Calculated properties

crystal; symmetry; system; functional; E_f [eV per atom]; expt.
Ga2 Ge3 La4 Pb3; C2; -; HSE06; -0.61; -
B2 YIr; -; -; r²SCAN; -0.86; formation enthalpy = -132 kJ/mol (powder, direct synthesis calorimetry at 1473 K)
Cs2 O6 Pt1 Te1; P3̄m1; -; r²SCAN; -1.29; -
MgSi₀.₈₇₅Ge₀.₁₂₅N₂; Pna2₁; random-alloy phase; r²SCAN; -1.29; -
B4 Mn3 W3; Amm2; -; r²SCAN; -0.40; -
In4 Mn3 Ru1 Sn4; P4; -; PBEsol; -0.03; -
Br8 In3 Tl3 V1; R3̄m; -; r2SCAN+U+rVV10; -0.84; -
C11H18F3NO3; P21/m; -; r2SCAN+rVV10; -0.51; -
Cs1 Li7 O14 P4; P1̄; -; r²SCAN; -2.54; -
Cr2 F9 In1 O3 W2; R32; -; r2SCANh; -2.40; -
alpha-beryllium oxide; -; -; r2SCAN+rVV10; -3.02; formation enthalpy = -611 kJ/mol, or -3.17 eV/atom (from combustion enthalpy of the element)
BaTi2SnO6; R3m; -; r²SCAN; -2.92; -
C6 Ti5; Cmmm; -; MACE-MPA-0 (machine-learned potential); -0.22; -
Ga5 Ta6; P6₃/mmc; -; r²SCAN; -0.26; -
Sr6CrN5; P63/mcm; -; r²SCAN; -0.81; -
Hf1 O3 Sn1; R3̄; -; HSE06+D3; -2.58; -